Simulation summary

With SevenNet-l3i5 (machine-learned potential), we obtain for InSnNi$_2$ (space group P4/mmm) a mean atomic volume of 15.9 Å³ per atom.

With DFT-PBEsol, we obtain for ZnC4H4SeS3 (space group P1) a mean atomic volume of 16.8 Å³ per atom.

Calculations on In$_3$BAsSb$_3$ (space group Pm) with hybrid DFT (HSE06) yield a mean atomic volume of 28.7 Å³ per atom.

With DFT (r2SCAN), we obtain for HfZr3Se6 (space group C2/m) a mean atomic volume of 23.1 Å³ per atom.

Calculations on Hf$_7$CaO$_{15}$ (space group P1) with DFT (r2SCAN) yield a mean atomic volume of 11.7 Å³ per atom.

Calculations on ZnCuSr$_2$ (space group R3m) with DFT (r2SCAN) yield a mean atomic volume of 32.8 Å³ per atom.

With r²SCAN+U, we obtain for AmFeTeO$_6$ (space group P$\bar{3}$1c) a mean atomic volume of 13.1 Å³ per atom.

In the lab, AlRb6Sb3 (P21/m) shows a volume of 40.44 Å³/atom (diffraction). With r²SCAN+rVV10, we obtain for AlRb$_6$Sb$_3$ (space group P2$_1$/m) a mean atomic volume of 39.7 Å³ per atom.

With DFT (r2SCAN), we obtain for Au$_8$Cu$_4$Y (space group I4/mmm) a mean atomic volume of 16.6 Å³ per atom.

With r²SCAN+rVV10, we obtain for AgMg$_2$GeSe$_4$ (space group I-42m, No. 121) a mean atomic volume of 26.3 Å³ per atom.

Calculations on CaGeSe$_2$ (space group Pmn2$_1$) with r²SCAN+rVV10 yield a mean atomic volume of 24.5 Å³ per atom.

When Ga2Sc (Imma) is measured, the volume is 18.06 Å³/atom (diffraction). With BEEF-vdW, we obtain for Ga$_2$Sc (space group Cmcm) a mean atomic volume of 18.6 Å³ per atom.